Task: estimate the HSE06 result for Li2B2Se5 [Cmcm].
Answer: calculated E_g 2.76 eV

Q: What does r²SCAN give for AgTiF5 [Immm]?
A: The calculated E_g is 1.87 eV.

Q: What does r2SCAN+U give for Gd3Fe4CmO12 [Pm]?
A: The calculated E_g is 2.56 eV.

Q: What does HSE06 give for Ni8Fe3Mn [Fmmm] ([001], [010] shear strain component = +1.5%)?
A: The calculated E_g is 0.00 eV.

Q: What does HSE06 give for ScZrLaSi [Amm2] ((1+1) SL)?
A: The calculated E_g is 0.00 eV.

Q: What does HSE06 give for Ca2HgNBi [P4/mmm]?
A: The calculated E_g is 0.00 eV.

Task: estimate the HSE06 result for TcAg2Br4F2 [P-1].
Answer: calculated E_g 2.29 eV

Q: What does r2SCANh give for hexagonal holmium manganite [P63cm] (remark: 4f levels left out)?
A: The calculated E_g is 2.10 eV.
Experimentally, HoMnO3 (P63cm) has an optical gap of 1.35 eV (powder, absorption edge).

Task: estimate the HSE06 result for RhPt2MgO6 [Cmmm].
Answer: calculated E_g 0.18 eV

Task: estimate the r²SCAN result for RaHfB2O6 [R-3c].
Answer: calculated E_g 5.01 eV

Q: What does PBEsol give for Ba3Sr5Ti8O24 [P4/mmm] (-1.5% biaxial strain in the (110) plane)?
A: The calculated E_g is 1.77 eV.

Task: estimate the optB88-vdW result for the (100) Bi2Pd4Sr surface [P42/mnm] (film 12.3 angstroms in thickness).
Answer: calculated E_g 0.00 eV

Q: What does r²SCAN give for Zn2BeWN4 [Pmn21]?
A: The calculated E_g is 3.09 eV.

Q: What does vdW-DF-cx give for InBiBa2S5 [Cmc21]?
A: The calculated E_g is 1.47 eV.
Experimentally, InBiBa2S5 (Cmc21) has a band gap of 1.55 eV (UV-vis-NIR optical absorption).

Q: What does r²SCAN give for Sn2Cu4Nd3Ge2 [Immm] (remark: 4f levels left out)?
A: The calculated E_g is 0.00 eV.

Q: What does HSE06 give for AlMgIO6 [P-31c]?
A: The calculated E_g is 4.72 eV.